First-principles data

formula, space group, case, functional, remark, result, expt.
CaCu6O8, Fm-3m, -, r²SCAN, -, volume 12.8 Å³/atom, -
InGaThBr6, P-31c, -, r2SCAN+rVV10, -, energy above hull 84 meV/atom; cohesive energy 3.65 eV/atom; density 4.42 g/cm³; formation energy with spin-orbit coupling -1.323 eV/atom, -
W2FeIr9, P4/mmm, -, r²SCAN, -, elastic constant (C11) 579 GPa; elastic constant (C12) 233 GPa; elastic constant (C13) 230 GPa; elastic constant (C33) 559 GPa; elastic constant (C44) 247 GPa; elastic constant (C66) 275 GPa, -
KLiCu2Br4, I222, "under uniaxial strain of +1% in the [010] direction, other dimensions fixed", CHGNet 0.3.0 (machine-learned potential), -, "energy relative to the unstrained cell 0.129 meV/atom; uniaxial stress, positive in tension 0.140 GPa", -
beta-B2O3, -, -, HSE06, -, formation energy -2.47 eV/atom, "B2O3 (phase not stated): formation enthalpy -1263 kJ/mol (298 K, crystalline)"
Zr4RhZn3, P4/mmm, -, r²SCAN, -, elastic constant (C11) 163 GPa; elastic constant (C12) 115 GPa; elastic constant (C13) 106 GPa; elastic constant (C33) 157 GPa; elastic constant (C44) 43.6 GPa; elastic constant (C66) 66.5 GPa, -
SrInB2O6, R-3, "Sn(In), 1/4 substitution", HSE06, -, density of states within about 0.4 eV of the Fermi level 0.352 states/eV per atom, -
YAuGe, P63mc, -, r²SCAN, -, density 9.48 g/cm³; energy above competing phases -98 meV/atom; cohesive energy 4.73 eV/atom; states at Fermi level 0.13 per eV per atom, -
HfZrI3BrCl2, P1, -, LDA, doubtful: it includes the strain energy of another functional's geometry, energy of mixing from HfZrI4Cl2 and HfZrBr4Cl2 in the C2 structure 4.959 meV/atom, -
SrIn2P2, P63/mmc, -, r2SCAN + SOC, "The undoped crystal's own electrons and holes change the coefficient by 10 μV/K or more up to 10¹⁸ per cm³ at 900 K, and the second set's often at heavier doping and lower temperature too. Those values hang on the gap, and on giving electrons and holes the same relaxation time. r2SCAN usually makes a gap too narrow. HSE06 gives these bands a gap of 1.03 eV", undoped conductivity over relaxation time (600 K) 0.00091 ×10¹⁸ per Ω m s; undoped conductivity over relaxation time (900 K) 0.029 ×10¹⁸ per Ω m s, -
B1 ZnO, -, "under uniaxial strain of +1.5% in the [001] direction, other dimensions fixed", GW (G0W0@HSE06), doubtful: the differences between the cells may be largely numerical noise or rounding, computed band gap 3.06 eV, unstrained ZnO (phase not stated): band gap 3.2 eV (near room temperature)
Sr3Rh3Cu8, Immm, -, r²SCAN, -, width of hyperbolic range 0.00 eV; mean interband ε2 from 800 to 2500 nm 33, -
Zr3AuC, Cmcm, -, r²SCAN, -, field gradient Vzz (C) 0.38 ×10²¹ V/m², -
Ga4B6O15, R3, -, r²SCAN, -, hole mass (in the ab plane) 6.0 m_e; hole mass (along c) 2.1 m_e, -
CsTmCdTe3, Cmcm, -, rVV10, -, volume 37.3 Å³/atom, "volume 36.54 Å³/atom (293 K, diffraction)"
Ag3AlS4, Pmm2, -, HSE06, doubtful: it includes the strain energy of another functional's geometry, energy relative to the I-42m order 10.22 meV/atom, -
Ca2BiSbO6, R3, mobile electrons, HSE06 + SOC, -, highest power factor over relaxation time (300 K) 11 ×10¹⁰ W/(m K² s); highest power factor over relaxation time (600 K) 31 ×10¹⁰ W/(m K² s); highest power factor over relaxation time (900 K) 44 ×10¹⁰ W/(m K² s), -
Fe7Co, Immm, -, r²SCAN, -, permittivity at 633 nm (ε1) -1.5; permittivity at 633 nm (ε2) 19, -
MgZrRhAl, F-43m, -, r²SCAN, -, mean Bader charge (Mg) 1.52 e; mean Bader charge (Zr) 1.20 e; mean Bader charge (Rh) -2.94 e; mean Bader charge (Al) 0.22 e, -
Sr8PtSi2O14, C2, -, r²SCAN, -, elastic constant (C11) 175 GPa; elastic constant (C12) 65.7 GPa; elastic constant (C13) 64.6 GPa; elastic constant (C22) 148 GPa; elastic constant (C23) 56.3 GPa; elastic constant (C33) 141 GPa, -
YPt3As, I4mm, -, r²SCAN, -, permittivity at 633 nm (ε1) -3.4; permittivity at 633 nm (ε2) 16, -
(010) CaAg2IrF8 surface, P2/m, "terminated by half a plane of CaF2, with Ag beneath", r²SCAN, -, work function 5.31 eV, -
melt-quenched amorphous Al2MgO4, -, Os(Mg), HSE06, this method missed its lab check; a learned potential made the glass; often inside a band, standard deviation over sites of the vertical level above valence band (charge +2 to +3) 0.43 eV; standard deviation over sites of the vertical level above valence band (charge 0 to -1) 0.28 eV, -
ordered W0.5Mo0.5O2, Cmmm, "ε_[001] = -0.75%, uniaxial", r²SCAN, -, lattice constant a 6.983 Å; lattice constant b 7.013 Å; lattice constant c 2.675 Å; density 8.716 g/cm³; mean distance to the nearest neighbour 1.963 Å; shortest distance from O to its first shell of neighbours 1.941 Å, -
hcp Ti, -, -, optB86b-vdW, -, "density of states within about 0.2 eV of the Fermi level 1.148 states/eV per atom; mean Fermi velocity 2.674 10⁵ m/s; Drude plasma energy (mean over directions) 3.891 eV; Drude plasma energy (in the basal plane) 3.845 eV; Drude plasma energy (along c) 3.980 eV; resistivity times mean free path, ρλ (mean over directions) 11.59 10⁻¹⁶ Ω m²", plasma energy 2.52 eV (Drude fit by eye to infrared optical constants)
CaVPt2Sn, I-4m2, -, r²SCAN, -, lowest optical phonon at the zone centre (negative if imaginary) 79.45 cm⁻¹, -
La5Y2In, Fmm2, -, r²SCAN, -, reflectance (450 nm) 63 %; reflectance (550 nm) 65 %; reflectance (633 nm) 65 %; reflectance (650 nm) 65 %, -
defect chalcopyrite HgGa2S4, I-4, at 300 K, r²SCAN, -, frequency below which heat is carried (50%) 26 cm-1; frequency below which heat is carried (90%) 96 cm-1, -
diamond (001) contacted by PdCoO2, -, -, r2SCAN with HSE06 band edges, this method failed its lab check, electron barrier 3.21 eV; hole barrier 2.09 eV, -
KCu4As2, R-3m, -, r²SCAN, -, "electrons per atom (filled shells, As 4p) 4.3; band centre from the Fermi level (filled shells, As 4p) -3.36 eV", -
Na2CoF2Cl2, C2/m, magnetic configuration: parallel, PBEsol, -, volume 16.7 Å³/atom, -
CaCoRuGe2, I-4m2, -, LDA, -, density of states within about 0.2 eV of the Fermi level 0.569 states/eV per atom, -